Computed values

According to DFT (r2SCAN), La2 Si3 Zn1 (space group P-6m2) (remark: metallic, and in good metals electrons carry most of the heat) has a Pugh's ratio B/G of 1.45, a v_l of 5.42 km/s, a transverse elastic wave velocity v_t of 3.25 km/s, an average acoustic velocity of 3.59 km/s, a characteristic Debye temperature Θ of 382 K and a minimum lattice thermal conductivity κ_min of 0.85 W/mK. At the r2SCAN+U level, Ba3 Cr1 O9 Zr2 (space group C2/m) shows a root-mean-square displacement of Ba along one axis at 0 K of 0.035 Å, a root-mean-square displacement of Cr along one axis at 0 K of 0.036 Å, a root-mean-square displacement of Zr along one axis at 0 K of 0.031 Å and a root-mean-square displacement of O along one axis at 0 K of 0.059 Å. According to DFT (r2SCAN), Ca1 Cl1 Li1 Mo1 O4 (space group P2_1/m) has a minimum molybdenum–oxygen bond distance d_min of 1.75 Å, a minimum lithium–oxygen bond distance d_min of 2.07 Å, a minimum calcium–oxygen bond distance d_min of 2.26 Å and a minimum lithium–chlorine bond distance d_min of 2.62 Å. According to MACE-MPA-0 (machine-learned potential), Al1 C2 Mg1 Y6 (space group P4/mmm) ((2+2) SL) has an atomic volume of 23.8 Å3/atom. According to r2SCAN+U, Cr4 F12 W1 (space group I4/mmm) has a band-gap shift per unit pressure of -34.2 meV/GPa, a theoretical band-gap deformation potential dE_g/d ln V of 2.09 eV, a theoretical volume deformation potential of the minimum direct band gap of 2.03 eV, a log-log slope of magnetic moment versus volume of 0.02 and a B of 61.2 GPa. At the DFT (PBEsol) level, Ba2 Ge1 O6 Zr1 (space group P4/mmm) shows a CBM effective mass of 0.31 m_0. At the hybrid DFT (HSE06) level, Er1 Li1 Se2 (space group R-3m) (remark: 4f levels left out) shows a theoretical energy band gap of 2.43 eV. At the DFT (r2SCAN) level, orthorhombic Ru2Si3 shows an atomic volume of 13.7 Å3/atom. In experiments on it, the volume is 13.45 Å³/atom (diffraction).